## Ir2AuSi4 [R-3m, no. 166]
r2SCAN results
E_hull: 130 meV/atom
atomization energy per atom: 5.57 eV per atom
density of states at the Fermi energy: 0.34 per eV per atom
band-structure Sommerfeld coefficient γ_band: 5.60 mJ/(mol K²)
ρ: 10.25 g/cm³
ΔE_f with SOC: -0.378 eV per atom

## Ca2La [Cm, no. 8]
r2SCAN results
E_hull: 27 meV/atom
atomization energy per atom: 2.67 eV per atom
density of states at the Fermi energy: 0.70 per eV per atom
band-structure Sommerfeld coefficient γ_band: 4.92 mJ/(mol K²)
ρ: 2.92 g/cm³

## V10Ge6B [P-31m, no. 162]
r2SCAN results
E_hull: 0.0 meV/atom
atomization energy per atom: 4.96 eV per atom
density of states at the Fermi energy: 0.63 per eV per atom
band-structure Sommerfeld coefficient γ_band: 25.2 mJ/(mol K²)
ρ: 7.09 g/cm³

## HfVGa [Imma, no. 74]
r2SCAN results
E_hull: 39 meV/atom
atomization energy per atom: 5.03 eV per atom
density of states at the Fermi energy: 0.58 per eV per atom
band-structure Sommerfeld coefficient γ_band: 4.11 mJ/(mol K²)
ρ: 9.81 g/cm³
ΔE_f with SOC: -0.404 eV per atom

## Ca2RhPtGe4 [Amm2, no. 38]
r2SCAN results
E_hull: 80 meV/atom
atomization energy per atom: 4.54 eV per atom
density of states at the Fermi energy: 0.35 per eV per atom
band-structure Sommerfeld coefficient γ_band: 6.64 mJ/(mol K²)
ρ: 7.23 g/cm³
ΔE_f with SOC: -0.687 eV per atom

## Cu3Al [Pnma, no. 62]
r2SCAN results
E_hull: 43 meV/atom
atomization energy per atom: 3.97 eV per atom
density of states at the Fermi energy: 0.30 per eV per atom
band-structure Sommerfeld coefficient γ_band: 2.88 mJ/(mol K²)
ρ: 7.43 g/cm³

## AgAuNb2S4 [P-3m1, no. 164]
r2SCAN results
E_hull: 0.0 meV/atom
atomization energy per atom: 4.82 eV per atom
density of states at the Fermi energy: 0.06 per eV per atom
band-structure Sommerfeld coefficient γ_band: 1.20 mJ/(mol K²)
ρ: 6.78 g/cm³
ΔE_f with SOC: -0.945 eV per atom

## Li2MgSbH [P4/mmm, no. 123]
r2SCAN results
E_hull: 70 meV/atom
atomization energy per atom: 2.49 eV per atom
density of states at the Fermi energy: 0.05 per eV per atom
band-structure Sommerfeld coefficient γ_band: 0.65 mJ/(mol K²)
ρ: 3.46 g/cm³
ΔE_f with SOC: -0.538 eV per atom

## BaMnGe [P4/nmm, no. 129]
r2SCAN results
E_hull: 0.0 meV/atom
atomization energy per atom: 3.59 eV per atom
density of states at the Fermi energy: 0.10 per eV per atom
band-structure Sommerfeld coefficient γ_band: 0.72 mJ/(mol K²)
ρ: 5.45 g/cm³

## Rh3Bi14 [Fddd]
r2SCAN+rVV10 results
E_hull: 29 meV/atom
atomization energy per atom: 3.22 eV per atom
density of states at the Fermi energy: 0.43 per eV per atom
band-structure Sommerfeld coefficient γ_band: 17.2 mJ/(mol K²)
ρ: 11.25 g/cm³
ΔE_f with SOC: -0.056 eV per atom
observed: Sommerfeld coefficient 8.01 mJ/(mol K²) (by heat capacity, on single crystals)

## Zr2CuP [Amm2, no. 38]
r2SCAN results
E_hull: 6 meV/atom
atomization energy per atom: 5.60 eV per atom
density of states at the Fermi energy: 0.53 per eV per atom
band-structure Sommerfeld coefficient γ_band: 5.00 mJ/(mol K²)
ρ: 6.73 g/cm³

## NiAs-type CoSb
r2SCAN results
E_hull: 68 meV/atom
density of states at the Fermi energy: 0.49 per eV per atom
band-structure Sommerfeld coefficient γ_band: 2.30 mJ/(mol K²)
ρ: 8.97 g/cm³
ΔE_f with SOC: -0.023 eV per atom
observed: density 8.8 g/cm³, formation enthalpy -41.8 kJ/mol (hexagonal, 298 K)

## Fe5Co [P-3m1, no. 164]
r2SCAN results
E_hull: 12 meV/atom
atomization energy per atom: 4.75 eV per atom
density of states at the Fermi energy: 0.64 per eV per atom
band-structure Sommerfeld coefficient γ_band: 9.06 mJ/(mol K²)
ρ: 8.11 g/cm³

## BaCa3Au2 [C2/m]
r2SCAN results
E_hull: 65 meV/atom
atomization energy per atom: 3.09 eV per atom
density of states at the Fermi energy: 0.71 per eV per atom
band-structure Sommerfeld coefficient γ_band: 9.96 mJ/(mol K²)
ρ: 5.32 g/cm³
ΔE_f with SOC: -0.573 eV per atom

## tetragonal BaNi2As2 [I4/mmm, no. 139]
r2SCAN results
E_hull: 0.0 meV/atom
atomization energy per atom: 4.16 eV per atom
density of states at the Fermi energy: 0.70 per eV per atom
band-structure Sommerfeld coefficient γ_band: 8.25 mJ/(mol K²)
ρ: 6.70 g/cm³

## RbAg2F6 [P4/mmm, no. 123]
r2SCAN results
E_hull: 34 meV/atom
atomization energy per atom: 3.00 eV per atom
density of states at the Fermi energy: 0.28 per eV per atom
band-structure Sommerfeld coefficient γ_band: 6.03 mJ/(mol K²)
ρ: 4.59 g/cm³